Measurements on Ga3Lu (Pm-3m) find a volume of 18.11 Å³/atom (diffraction). With r²SCAN, we obtain for AuCu3-type Ga$_3$Lu an atomic volume of 18.0 A^3/atom.
Calculations on AlGa$_2$Pd$_4$Y (R-3m) with r²SCAN yield an atomic volume of 16.7 A^3/atom.
With r2SCAN+rVV10, we obtain for Hg4TeSe3 (Pmn21) an atomic volume of 30.4 A^3/atom.
Calculations on IrPt3Si2 (Pmmm) with r²SCAN yield an atomic volume of 15.1 A^3/atom.
With r²SCAN, we obtain for InPd$_2$Mg$_3$La$_3$ (P-62m) an atomic volume of 25.2 A^3/atom.
Calculations on Y2Rh3Ga5 (Ibam) with r²SCAN yield an atomic volume of 17.6 A^3/atom.
Calculations on AgCu$_3$ (I4/mmm) with HISS yield an atomic volume of 13.5 A^3/atom.
Calculations on AgMnSe$_2$O$_8$ (C2/m) with r²SCAN yield an atomic volume of 13.4 A^3/atom.
With rev-vdW-DF2, we obtain for MnPt3O8 (R-3m) an atomic volume of 11.8 A^3/atom.
With r²SCAN, we obtain for HfTi6In (Amm2) an atomic volume of 18.5 A^3/atom.
With r²SCAN, we obtain for AuPdSr$_2$P$_2$ (P-6m2) an atomic volume of 22.6 A^3/atom.
Calculations on Ruddlesden–Popper Cr$_3$Sr$_4$O$_{10}$ (ε$_{biax}$ = -0.8% in the (001) plane) with CHGNet 0.3.0 (machine-learned potential) (remark: not the ground state) yield an atomic volume of 12.5 A^3/atom.
With r²SCAN, we obtain for Zn$_3$Cr$_4$Mo$_2$C$_3$ (C2/c) an atomic volume of 11.8 A^3/atom.
With r2SCAN+rVV10, we obtain for Pa$_2$Tl$_3$RbSe$_6$ (C2/m) an atomic volume of 31.7 A^3/atom.
Calculations on MoTa$_4$Ti (F-43m) with PBEsol yield an atomic volume of 17.9 A^3/atom.
Calculations on Cs3K3MgF8 (R-3m) with r²SCAN yield an atomic volume of 22.1 A^3/atom.
Calculations on Rb$_4$HCl$_2$Br (P2/m) (uniaxial [100] strain of +0.5%) with HSE06 yield an atomic volume of 36.8 A^3/atom.
Calculations on Cr3Si-type AlNb$_3$ with r²SCAN yield an atomic volume of 17.4 A^3/atom.
Calculations on Co$_3$Si (P6$_3$/mmc) (uniaxial [0001] strain of +2%) with PBEsol yield an atomic volume of 10.2 A^3/atom.
In the lab, MgCaSiO4 (Pnma) shows a volume of 12.20 Å³/atom (diffraction). Calculations on monticellite (MgCaSiO$_4$) with AM05 yield an atomic volume of 12.2 A^3/atom.
Calculations on CsCl-type BaO (Pm-3m) with r²SCAN (remark: doubtful) yield an atomic volume of 18.3 A^3/atom.
Calculations on Ba$_2$SbBr (R-3m) with PBEsol yield an atomic volume of 40.5 A^3/atom.
With AM05, we obtain for BaCaBeN2 (Cmcm) an atomic volume of 17.3 A^3/atom.
Calculations on Al$_3$Mo$_3$NbTi (Pmm2) with PBEsol yield an atomic volume of 15.4 A^3/atom.
Calculations on MgCaPH (R-3m) (ε$_{biax}$ = +1% in the (11-20) plane) with r²SCAN yield an atomic volume of 18.8 A^3/atom.
Calculations on Ga3AlSb4 (P-43m) (at 8 GPa) with PBEsol yield an atomic volume of 25.6 A^3/atom.
With r²SCAN, we obtain for PbAuAgO$_2$ (C2/c) an atomic volume of 17.9 A^3/atom.
With rev-vdW-DF2, we obtain for Al$_3$Cu$_2$Ru (P-3m1) an atomic volume of 13.2 A^3/atom.
Calculations on Sn$_3$RuLa$_5$ (P6$_3$/mcm) with r²SCAN yield an atomic volume of 31.7 A^3/atom.
Calculations on GaNaCl$_2$F$_2$ (Cmcm) with r²SCAN yield an atomic volume of 19.7 A^3/atom.
With HISS, we obtain for Ag9Cu (P2/m) an atomic volume of 17.2 A^3/atom.
With PBEsol, we obtain for HgZn$_2$PbS$_4$ (I-42m) an atomic volume of 23.9 A^3/atom.